First-principles data

[PBEsol+DMFT] P4V (C2/m, no. 12), (001) slab, 9.8 Å thick layer: electronic heat capacity coefficient γ = 6.125 mJ/(mol K²)
[PBEsol+DMFT] CoHf2Sb (P21/m, no. 11): electronic heat capacity coefficient γ = 6.672 mJ/(mol K²)
[PBEsol+DMFT] Co3Ni (R-3m), -3% biaxial strain in the (0001) plane: electronic heat capacity coefficient γ = 49.84 mJ/(mol K²)
[PBEsol+DMFT] TiSe2 (P63mc), +0.8% biaxial strain in the (0001) plane: electronic heat capacity coefficient γ = 2.022 mJ/(mol K²)
[PBEsol+DMFT] GaPtTi (P63/mmc, no. 194): electronic heat capacity coefficient γ = 5.340 mJ/(mol K²)
[PBEsol+DMFT] Co3IrLa2 (R-3m, no. 166): electronic heat capacity coefficient γ = 27.120 mJ/(mol K²)
[PBEsol+DMFT] Fe2PdTi3 (P4/mmm, no. 123), (110) slab, 4.1 Å thick layer: electronic heat capacity coefficient γ = 17.940 mJ/(mol K²)
[PBEsol+DMFT] GeNbW (P4/nmm, no. 129): electronic heat capacity coefficient γ = 5.112 mJ/(mol K²)
[PBEsol+DMFT] BaMg2LaFe (P4/mmm), -2% biaxial strain in the (001) plane: electronic heat capacity coefficient γ = 13.520 mJ/(mol K²)
[PBEsol+DMFT] FeAlSn (I4mm), on the lattice of FeAlGe: electronic heat capacity coefficient γ = 20.727 mJ/(mol K²)
[PBEsol+DMFT] NiYZr2 (P4mm, no. 99): electronic heat capacity coefficient γ = 7.900 mJ/(mol K²)
[PBEsol+DMFT] Mn3Si4 (I4/mmm), (001) surface, 9.2 Å film: electronic heat capacity coefficient γ = 22.771 mJ/(mol K²)
[PBEsol+DMFT] CrCo (Pmma), (001) surface, 17.2 Å film: electronic heat capacity coefficient γ = 8.044 mJ/(mol K²)
[PBEsol+DMFT] MoTe2, sheet, +0.8% biaxial strain in its plane: electronic heat capacity coefficient γ = 1.689 mJ/(mol K²)
[PBEsol+DMFT] Fe6Ge4Mg (R-3m, no. 166), (10-11) slab, 4.2 Å thick layer: electronic heat capacity coefficient γ = 217.5 mJ/(mol K²)
[PBEsol+DMFT] Co5Rh3 (I-4m2, no. 119): electronic heat capacity coefficient γ = 102.00 mJ/(mol K²)
[PBEsol+DMFT] A15 AuV3, (111)-plane biaxial strain: -0.75%: electronic heat capacity coefficient γ = 37.480 mJ/(mol K²)
[PBEsol+DMFT] kotulskite (PdTe) (P63/mmc), -2.4% biaxial strain in the (10-10) plane: electronic heat capacity coefficient γ = 2.296 mJ/(mol K²); vs observed: PdTe (P63/mmc): Sommerfeld coefficient 6.3 mJ/(mol K²) (below 10 K, from the heat capacity, on a polycrystal)
[PBEsol+DMFT] AlLu3Ru2 (P4/mmm, no. 123): electronic heat capacity coefficient γ = 7.572 mJ/(mol K²)
[PBEsol+DMFT] Cu2Ni (P-3m1, no. 164): electronic heat capacity coefficient γ = 7.395 mJ/(mol K²)
[PBEsol+DMFT] NbRuNiCu (Pmmm): electronic heat capacity coefficient γ = 2.192 mJ/(mol K²)
[PBEsol+DMFT] C2Ta3Ti (P3m1, no. 156) (remark: doubtful: differences from other cells or methods may come from unequal k-meshes, smearings or other settings): electronic heat capacity coefficient γ = 11.496 mJ/(mol K²)
[PBEsol+DMFT] Co3Pt3Ti2 (R-3m, no. 166): electronic heat capacity coefficient γ = 27.056 mJ/(mol K²)
[PBEsol+DMFT] CrB-type VB (Cmcm), -4.5% uniaxial strain along [010]: electronic heat capacity coefficient γ = 1.592 mJ/(mol K²)
[PBEsol+DMFT] AlNi2Y (P4/mmm, no. 123), using the ScNi2Al cell parameters: electronic heat capacity coefficient γ = 5.744 mJ/(mol K²)
[PBEsol+DMFT] FeCoSi (Pnma), +2.4% biaxial strain in the (010) plane, other dimensions held: electronic heat capacity coefficient γ = 23.844 mJ/(mol K²)
[PBEsol+DMFT] BaSrRu2O6 (Imm2): electronic heat capacity coefficient γ = 70.20 mJ/(mol K²)
[PBEsol+DMFT] D022 Pt3V, (100)-plane biaxial strain: +1.5%, cell clamped out of plane: electronic heat capacity coefficient γ = 18.552 mJ/(mol K²)
[PBEsol+DMFT] Co8Al (I4/mmm), (001) surface, 5.2 Å film: electronic heat capacity coefficient γ = 325.80 mJ/(mol K²)
[PBEsol+DMFT] Hf5S6Ti (P-62m, no. 189): electronic heat capacity coefficient γ = 2.11 mJ/(mol K²)
[PBEsol+DMFT] Mo2As3 (C2/m), -1% uniaxial strain along [001]: electronic heat capacity coefficient γ = 5.705 mJ/(mol K²)
[PBEsol+DMFT] NiPtSn2Sr (P4/nmm, no. 129): electronic heat capacity coefficient γ = 6.595 mJ/(mol K²)